First-principles data

Within MACE-MPA-0 (machine-learned potential), cubic Cr3Co [No. 223] is found to have a volume per atom of 11.6 Å³/atom.
Within r2SCAN, tetragonal Ca2Rh3IrGa4 [No. 115] is found to have a volume per atom of 18.1 Å³/atom.
CuCrTaO6 [P42nm] was studied in r2SCAN+U, where its volume per atom equals 10.3 Å³/atom.
Experimentally, ZrCl (R-3m) has a volume of 22.37 Å³/atom (diffraction). rhombohedral zirconium monochloride [No. 166] was studied in optB86b-vdW, where its volume per atom equals 22.4 Å³/atom.
Measurements on NaNbS2 (P63/mmc) find a volume of 17.81 Å³/atom (diffraction). Within r2SCAN, hexagonal NaNbS2 [No. 187] is found to have a volume per atom of 18.0 Å³/atom.
Pd4Cu2Ga [P1] was studied in r2SCAN, where its volume per atom equals 13.9 Å³/atom.
Within PET-OMAD-S (machine-learned potential), tetragonal Ga4AlP5 [No. 119] is found to have a volume per atom of 20.2 Å³/atom.
CrMoO6 [P4/mmm] (at 2.5 GPa) was studied in r2SCAN, where its volume per atom equals 12.6 Å³/atom.
Within r2SCAN+U, Li2Fe2NpO6 [C2/m] is found to have a volume per atom of 11.2 Å³/atom.
Within LDA, rhombohedral Sc3C [No. 166] is found to have a volume per atom of 18.4 Å³/atom.
Within r2SCAN, monoclinic CsCm2F8 [No. 12] is found to have a volume per atom of 16.1 Å³/atom.
In experiments on Na2Ti3O7 (P21/m), the volume is 12.16 Å³/atom (diffraction). monoclinic sodium trititanate [No. 11] was studied in r2SCAN, where its volume per atom equals 12.1 Å³/atom.
Within r2SCAN, orthorhombic Sr2PtCu2 [No. 71] is found to have a volume per atom of 22.4 Å³/atom.
tetragonal Rh2PdAuNi4Ge4 [No. 107] (+0.8% biaxial strain in the (001) plane) was studied in r2SCAN, where its volume per atom equals 13.6 Å³/atom.
monoclinic CsRbAl2S4 [No. 5] was studied in optB88-vdW, where its volume per atom equals 29.0 Å³/atom.
Within PBEsol, Al3N2Sb [Immm] is found to have a volume per atom of 14.4 Å³/atom.